ZrPd2Si2 [I4/mmm, tetragonal]; DFT-PBEsol; lowest zone-center optical phonon frequency (negative if imaginary) 75.32 cm⁻¹; coefficient of linear expansion at 300 K averaged over the three principal axes 9.337 ppm/K; average Grüneisen parameter at 300 K 2.014; C_p at 300 K 115.85 J/(mol K); entropy at 298.15 K 150.30 J/(mol K)
Sc3S [Cmcm]; PET-OMAD-S (machine-learned potential); lowest zone-center optical phonon frequency (negative if imaginary) 119.7 cm⁻¹; coefficient of linear expansion at 300 K averaged over the three principal axes 12.11 ppm/K; average Grüneisen parameter at 300 K 1.342; C_p at 300 K 93.52 J/(mol K); entropy at 298.15 K 114.72 J/(mol K)
SnHfO3 [P21/m]; DFT-PBEsol; lowest zone-center optical phonon frequency (negative if imaginary) 72.40 cm⁻¹; orientationally averaged electronic relative permittivity ε_r,∞ 6.343; coefficient of linear expansion at 300 K averaged over the three principal axes 8.061 ppm/K; average Grüneisen parameter at 300 K 0.948; C_p at 300 K 100.85 J/(mol K); entropy at 298.15 K 112.85 J/(mol K)
AuCu [P-6m2, hexagonal]; DFT-PBEsol; lowest zone-center optical phonon frequency (negative if imaginary) 96.78 cm⁻¹; coefficient of linear expansion at 300 K averaged over the three principal axes 15.23 ppm/K; linear thermal expansion coefficient perpendicular to the c axis at 300 K 17.75 ppm/K; c-axis coefficient of thermal expansion (CTE) at 300 K 10.18 ppm/K; average Grüneisen parameter at 300 K 2.767; C_p at 300 K 50.62 J/(mol K); vs lab value: Cu0.5Au0.5 (P4/mmm): heat capacity = 24.77 J/(mol K) (298.15 K, isothermal calorimetry); AuCu (ordered, face-centred tetragonal, P4/mmm): linear thermal expansion coefficient = 13.3 10⁻⁶/K (293 K)
CdSnPAs [I212121, orthorhombic]; DFT-r2SCAN; lowest zone-center optical phonon frequency (negative if imaginary) 51.24 cm⁻¹; coefficient of linear expansion at 300 K averaged over the three principal axes 5.165 ppm/K; average Grüneisen parameter at 300 K 0.650; C_p at 300 K 93.28 J/(mol K); entropy at 298.15 K 144.84 J/(mol K)
ScVO4 [Cmcm]; PET-OMAD-S (machine-learned potential); lowest zone-center optical phonon frequency (negative if imaginary) 128.9 cm⁻¹; coefficient of linear expansion at 300 K averaged over the three principal axes 5.971 ppm/K; average Grüneisen parameter at 300 K 0.599; C_p at 300 K 110.70 J/(mol K); entropy at 298.15 K 108.54 J/(mol K); vs lab value: ScVO4 (zircon, I41/amd): linear thermal expansion coefficient = 12.95 10⁻⁶/K (along c, 293 to 1473 K, high-temperature XRD)
magnesium sulphate (MgSO4) [Pmn21, orthorhombic]; DFT-r2SCAN; lowest zone-center optical phonon frequency (negative if imaginary) 171.1 cm⁻¹; coefficient of linear expansion at 300 K averaged over the three principal axes 10.55 ppm/K; average Grüneisen parameter at 300 K 1.099; C_p at 300 K 95.82 J/(mol K); entropy at 298.15 K 86.64 J/(mol K); vs lab value: MgSO4 (Cmcm): linear thermal expansion coefficient = 12.5 10⁻⁶/K (300 K, neutron powder diffraction); MgSO4 (orthorhombic): standard entropy = 91.6 J/(mol K) (298 K); MgSO4 (phase not stated): heat capacity = 23.05 cal/(mol K) (single crystal, 298 K)
In3AlSb4 [I-42m]; PET-OMAD-S (machine-learned potential); lowest zone-center optical phonon frequency (negative if imaginary) 42.94 cm⁻¹; coefficient of linear expansion at 300 K averaged over the three principal axes 6.036 ppm/K; average Grüneisen parameter at 300 K 0.652; C_p at 300 K 191.52 J/(mol K); entropy at 298.15 K 333.36 J/(mol K)
Mg4CdTe5 [I-4m2, tetragonal]; DFT-PBEsol; lowest zone-center optical phonon frequency (negative if imaginary) 34.21 cm⁻¹; orientationally averaged electronic relative permittivity ε_r,∞ 6.111; average Grüneisen parameter at 300 K 0.194; C_p at 300 K 236.6 J/(mol K); entropy at 298.15 K 413.6 J/(mol K); n_avg (long-wavelength limit, mean over directions) 2.472
InGa2NAs2 [Cm, monoclinic]; DFT-PBEsol; lowest zone-center optical phonon frequency (negative if imaginary) 53.94 cm⁻¹; coefficient of linear expansion at 300 K averaged over the three principal axes 6.372 ppm/K; average Grüneisen parameter at 300 K 0.823; C_p at 300 K 135.42 J/(mol K); entropy at 298.15 K 187.44 J/(mol K)
CaWO4 [P2/c]; DFT-r2SCAN; lowest zone-center optical phonon frequency (negative if imaginary) 83.07 cm⁻¹; coefficient of linear expansion at 300 K averaged over the three principal axes 11.25 ppm/K; average Grüneisen parameter at 300 K 0.941; C_p at 300 K 112.74 J/(mol K); entropy at 298.15 K 118.92 J/(mol K); vs lab value: CaWO4 (I41/a): heat capacity = 114.14 J/(mol K) (single crystal, 298 K); CaWO4 (scheelite, I41/a): linear thermal expansion coefficient = 14.1 10⁻⁶/K (polycrystal, 298 to 1123 K, dilatometry), standard entropy = 126.4 J/(mol K) (298.15 K); CaWO4 (tetragonal, I41/a): Grüneisen parameter = 1.177 (293 K, Hill average of measured adiabatic single-crystal elastic constants)
vanadium(II) sulfide (VS) [P-6m2, hexagonal]; PET-OMAD-S (machine-learned potential); lowest zone-center optical phonon frequency (negative if imaginary) 398.5 cm⁻¹; coefficient of linear expansion at 300 K averaged over the three principal axes 8.875 ppm/K; linear thermal expansion coefficient perpendicular to the c axis at 300 K 8.725 ppm/K; c-axis coefficient of thermal expansion (CTE) at 300 K 9.175 ppm/K; average Grüneisen parameter at 300 K 1.667; C_p at 300 K 42.40 J/(mol K)
half-Heusler ZrPtPb; DFT-r2SCAN; lowest zone-center optical phonon frequency (negative if imaginary) 141.3 cm⁻¹; coefficient of linear expansion at 300 K averaged over the three principal axes 7.699 ppm/K; average Grüneisen parameter at 300 K 1.751; C_p at 300 K 72.99 J/(mol K); entropy at 298.15 K 116.01 J/(mol K)
L12 ScIr3 [Pm-3m, cubic]; DFT-r2SCAN; lowest zone-center optical phonon frequency (negative if imaginary) 122.5 cm⁻¹; coefficient of linear expansion at 300 K averaged over the three principal axes 8.049 ppm/K; average Grüneisen parameter at 300 K 2.397; C_p at 300 K 99.08 J/(mol K); entropy at 298.15 K 143.76 J/(mol K)
VMo [Fd-3m, cubic]; DFT-PBEsol; lowest zone-center optical phonon frequency (negative if imaginary) 237.9 cm⁻¹; coefficient of linear expansion at 300 K averaged over the three principal axes 6.075 ppm/K; average Grüneisen parameter at 300 K 1.606; C_p at 300 K 46.82 J/(mol K); entropy at 298.15 K 52.38 J/(mol K)
SiSnO4 [P21/c, monoclinic]; DFT-PBEsol; lowest zone-center optical phonon frequency (negative if imaginary) 137.6 cm⁻¹; coefficient of linear expansion at 300 K averaged over the three principal axes 5.309 ppm/K; average Grüneisen parameter at 300 K 1.207; C_p at 300 K 101.64 J/(mol K); entropy at 298.15 K 82.74 J/(mol K)